| crystal | space group | case | functional | remark | result | experiment |
|---|---|---|---|---|---|---|
| La₃Ti₂N₃O₄ | I-4m2 | -2% uniaxial strain along [110] | PBE | - | harmonic mean of the directional hole effective masses 0.635 m_e; ΔE vs. the undeformed cell 4.114 meV/atom; stress along the uniaxial loading direction (positive for tension) -4.800 GPa | - |
| GaAl2BN4 | I-42m | +1.6% biaxial strain in the (100) plane | revTPSS | - | harmonic mean of the directional hole effective masses 0.553 m_e; ΔE vs. the undeformed cell 4.914 meV/atom; average in-plane normal stress (+ tensile, − compressive) 5.312 GPa | - |
| GaAl2PAs2 | Cm | - | PBE | - | harmonic mean of the directional hole effective masses 0.216 m_e | - |
| GaAl₂NP₂ | P3m1 | - | optB88-vdW | doubtful: the gap is so narrow that the bands may be inverted | harmonic mean of the directional hole effective masses 0.282 m_e | - |
| AgScO₂ | P6₃/mmc | on the lattice of AgGaO2 | r2SCAN | - | harmonic mean of the directional hole effective masses 0.772 m_e | - |
| cubic potassium bismuthide | - | at 1.5 GPa | LDA | doubtful | harmonic mean of the directional hole effective masses 0.766 m_e | - |
| Bi2PbSnO6 | Pmm2 | - | SCAN | doubtful | harmonic mean of the directional hole effective masses 1.072 m_e | - |
| sodium beryllate | I4/mmm | - | PBEsol | doubtful | harmonic mean of the directional hole effective masses 2.133 m_e | - |
| ZnO | F-43m | -1% biaxial strain in the (001) plane | r2SCAN | - | harmonic mean of the directional hole effective masses 0.500 m_e; ΔE vs. the undeformed cell 1.380 meV/atom; average in-plane normal stress (+ tensile, − compressive) -0.990 GPa | unstrained ZnO (wurtzite, P63mc): hole mass = 0.59 m_e (single value) |
| Cd₂HgS₃ | P3m1 | +2% biaxial strain in the (0001) plane, other dimensions held | PBEsol | - | harmonic mean of the directional hole effective masses 0.124 m_e; ΔE vs. the undeformed cell 7.877 meV/atom; average in-plane normal stress (+ tensile, − compressive) 2.601 GPa | - |
| antifluorite Rb2S | Fm-3m | +0.8% biaxial strain in the (001) plane | MS2 | doubtful | harmonic mean of the directional hole effective masses 3.439 m_e | - |
| BAl₂P₂As | P3m1 | - | rSCAN | - | harmonic mean of the directional hole effective masses 0.289 m_e | - |
| InAlO₃ | R3m | -1.2% biaxial strain in the (0001) plane | r2SCAN | doubtful | harmonic mean of the directional hole effective masses 1.471 m_e | - |
| rocksalt calcium sulfide | - | +1% uniaxial strain along [001] | PBEsol | - | harmonic mean of the directional hole effective masses 0.475 m_e; isotropic shear modulus μ (Hill approximation) 41.44 GPa; Hill-averaged Young's modulus 101.0 GPa; ΔE vs. the undeformed cell 0.872 meV/atom; stress along the uniaxial loading direction (positive for tension) 1.242 GPa | - |
| ordered MgSn₀.₅Si₀.₅O₃ | Cc | - | r2SCAN | doubtful | harmonic mean of the directional hole effective masses 3.211 m_e | - |
| BeZnS₂ | P-4m2 | - | SCAN | - | harmonic mean of the directional hole effective masses 0.458 m_e | - |
| rock-salt SrTe | Fm-3m | - | PBE | - | harmonic mean of the directional hole effective masses 0.360 m_e | - |
| ordered Ga₀.₂₅In₀.₂₅Al₀.₅N | P4/mmm | at 2 GPa | revPBE | doubtful | harmonic mean of the directional hole effective masses 0.460 m_e | - |
| Pb₂CaI₆ | P3m1 | - | PBEsol+D3 | - | harmonic mean of the directional hole effective masses 0.555 m_e | - |
| ordered Sc₀.₅Al₀.₅N | R-3m | - | GLLB-SC | - | harmonic mean of the directional hole effective masses 0.561 m_e | - |
| Cd₃SeTe₂ | I-4m2 | - | PBEsol | - | harmonic mean of the directional hole effective masses 0.124 m_e | - |
| B1 barium selenide | - | at 3 GPa | GLLB-SC | - | harmonic mean of the directional hole effective masses 0.507 m_e | - |
| InGaAl₄N₆ | Cm | - | PBE | doubtful | harmonic mean of the directional hole effective masses 0.874 m_e | - |
| Ba₂BiTaO₆ | Pmm2 | - | PBE | - | harmonic mean of the directional hole effective masses 1.024 m_e | - |
| B₃P₂Sb | I-4m2 | - | PBEsol | - | harmonic mean of the directional hole effective masses 0.254 m_e | - |
| ordered Cd₀.₅Zn₀.₅S | P-4m2 | - | r2SCAN | - | harmonic mean of the directional hole effective masses 0.373 m_e | - |
| TiSiC₂ | P-4m2 | - | LDA | doubtful: the gap is so narrow that the bands may be inverted | harmonic mean of the directional hole effective masses 0.744 m_e | - |
| ordered Hf₀.₇₅Zr₀.₂₅S₂ | Amm2 | - | PBEsol | - | harmonic mean of the directional hole effective masses 0.347 m_e | - |
| 1T-tin disulfide | - | +1% biaxial strain in the (0001) plane | PBE+D3 | - | harmonic mean of the directional hole effective masses 0.407 m_e; ΔE vs. the undeformed cell 1.962 meV/atom; average in-plane normal stress (+ tensile, − compressive) 1.330 GPa | - |
| ordered Hf₀.₅Zr₀.₅Se₂ | - | isolated sheet, +3% uniaxial strain along a shortest lattice vector | rVV10 | - | harmonic mean of the directional hole effective masses 0.157 m_e | - |
| stishovite (SiO2) | P42/mnm | at 8 GPa | PBEsol | - | harmonic mean of the directional hole effective masses 1.197 m_e; isotropic shear modulus μ (Hill approximation) 220.1 GPa; Hill-averaged Young's modulus 540.6 GPa; C11 465.2 GPa; C12 253.5 GPa | SiO2 (P42/mnm) at ambient pressure: shear modulus = 220 GPa (ultrasonic sound velocities), C11 = 455 GPa (single crystal, Brillouin scattering); SiO2 (stishovite (rutile structure), P42/mnm) at ambient pressure: C12 = 211 GPa (298 K); SiO2 (stishovite, P42/mnm) at ambient pressure: Young's modulus = 536.2 GPa |
| zincblende zinc sulfide | F-43m | at 1.5 GPa | PW91 | - | harmonic mean of the directional hole effective masses 0.370 m_e | ZnS (zincblende, F-43m) at ambient pressure: hole mass = 0.59 m_e (300 K) |